r2SCAN meta-GGA gives Ti2IrAl3 (space group P63/mmc) a Ti 3d partial density of states at the Fermi level per eV per Ti atom of 0.94, an Ir 5d partial density of states at the Fermi level per eV per Ir atom of 0.42 and an Al 3p partial density of states at the Fermi level per eV per Al atom of 0.16. r2SCAN+rVV10 shifted to the HSE06 gap predicts that C17H19ClN2S (space group Pc) has a zero-frequency electronic refractive index of 1.76, an ε_inf of 3.11, a real part of the complex refractive index at 589 nm of 1.80, a birefringence Δn at long wavelengths of 0.155, a birefringence value (Δn) at λ = 589 nm of 0.171 and a constringence of 27. r2SCAN with HSE06 band edges gives a crystalline Ru3Pt gate electrode on a-Al2O3 (remark: a learned potential made the glass; doubtful) a p-type Schottky barrier height of 3.387 eV. Experimentally, WFeBa2O6 (I4/m) has an ordered moment of 3.49 μB (for Fe, 10 K, neutron powder diffraction). HSE06 hybrid DFT gives orthorhombic WFeBa2O6 (space group #71) a maximum absolute site-projected moment within Fe spheres of 3.52 μ_B. Experimentally, unstrained TeO2 (Pbca) has an optical gap of 3.7 eV (optical absorption). rev-vdW-DF2 predicts that β-tellurium(IV) oxide ([001] axis strained uniaxially by +0.8%) has a calculated smallest valence-to-conduction band gap at the same k-point of 2.057 eV. r2SCAN meta-GGA gives orthorhombic niobium dioxide fluoride (space group #38) a density-of-states mass of conduction electrons of 1.5 m₀, a N_c at room temperature of 4.5e+19 per cm³, a ΔE to next CB of 0.15 eV, a hole effective mass of 2.3 m₀, a hole density-of-states effective mass of 8.6 m₀ and an effective density of states in the valence band at room temperature of 6.3e+20 per cm³. HSE06 hybrid DFT predicts that tetragonal Ir4KO8 (space group #87) has a calculated band gap in one spin channel of 3.07 eV. DFT (PBEsol) gives trigonal Ga3Ir2 (space group #164) a lowest zone-centre optic mode frequency (negative when imaginary) of 109.6 1/cm.